When trigonal Mo$_3$PN$_4$ (P$\bar{3}$1m) is calculated with r²SCAN+rVV10, the volume per atom is 11.2 Å³ per atom.
We ran r²SCAN+rVV10 on monoclinic K$_2$CaCl$_6$ (C2/m) and found that its volume per atom is 28.5 Å³ per atom.
We ran r²SCAN on cubic PaRu$_2$In (Fm$\bar{3}$m) and found that its volume per atom is 18.4 Å³ per atom.
When trigonal MgAgCl$_3$ (P$\bar{3}$1m) (+1.2% (11$\bar{2}$0) biaxial strain) is calculated with PET-MAD-S 1.6 (machine-learned potential), the volume per atom is 24.1 Å³ per atom.
When YNbN2O (Pmc21) is calculated with LAK, the volume per atom is 13.4 Å³ per atom.
When Cs3K2AuSb2 (R-3m) is calculated with GGA-PBEsol, the volume per atom is 39.8 Å³ per atom.
We ran r²SCAN+rVV10 on monoclinic C$_5$H$_9$Cl$_2$O$_3$V (C2/c) and found that its volume per atom is 10.3 Å³ per atom.
We ran r²SCAN on tetragonal Y$_2$Nb$_2$Ge$_2$C (I4/mmm) and found that its volume per atom is 19.5 Å³ per atom.
When hexagonal BaPtSb (P$\bar{6}$m2) is calculated with r²SCAN, the volume per atom is 29.8 Å³ per atom.
When FeB-type manganese monoboride (Pnma) is calculated with TM, the volume per atom is 8.2 Å³ per atom. Experimentally, MnB (Pnma) has a volume of 8.59 Å³/atom (300 K, diffraction).
When orthorhombic IrAlO$_4$ (Cmmm) is calculated with GGA-PBEsol, the volume per atom is 9.8 Å³ per atom.
When trigonal BaYb$_2$Sb$_2$ (P$\bar{3}$m1) is calculated with r²SCAN+rVV10, the volume per atom is 37.6 Å³ per atom.
When Mg3Ag4Ga (Immm) is calculated with r²SCAN, the volume per atom is 17.8 Å³ per atom.
We ran r²SCAN on trigonal VWAl (P3m1) and found that its volume per atom is 14.7 Å³ per atom.
We ran r²SCAN on orthorhombic RaAmTa$_2$O$_7$ (Immm) and found that its volume per atom is 14.8 Å³ per atom.
We ran r²SCAN on tetragonal LaNiSi (I4$_1$md) and found that its volume per atom is 20.4 Å³ per atom.
When hexagonal W$_2$MoCrN$_4$ (P$\bar{6}$2m) is calculated with r²SCAN (remark: doubtful), the volume per atom is 9.7 Å³ per atom.
When orthorhombic HfPdSb (Pnma) is calculated with r²SCAN, the volume per atom is 19.3 Å³ per atom.
When scheelite-type barium tungstate (I4$_1$/a) is calculated with r²SCAN+rVV10, the volume per atom is 16.6 Å³ per atom.
When pyrochlore Y2Ti2O7 (Fd-3m) is calculated with HSE06, the volume per atom is 11.6 Å³ per atom. As measured, it has a volume of 11.70 Å³/atom (293 K, diffraction).
When tetragonal Ba$_8$As$_5$I (I$\bar{4}$) is calculated with r²SCAN+rVV10, the volume per atom is 35.9 Å³ per atom.
When trigonal MnNb$_3$Se$_8$ (P$\bar{3}$m1) is calculated with r²SCAN+rVV10, the volume per atom is 22.4 Å³ per atom.
When HfTaCo (Fmmm) is calculated with r²SCAN, the volume per atom is 16.3 Å³ per atom.
When Ir5CuAl4 (P4/mmm) is calculated with PET-OMat-S (machine-learned potential), the volume per atom is 13.6 Å³ per atom.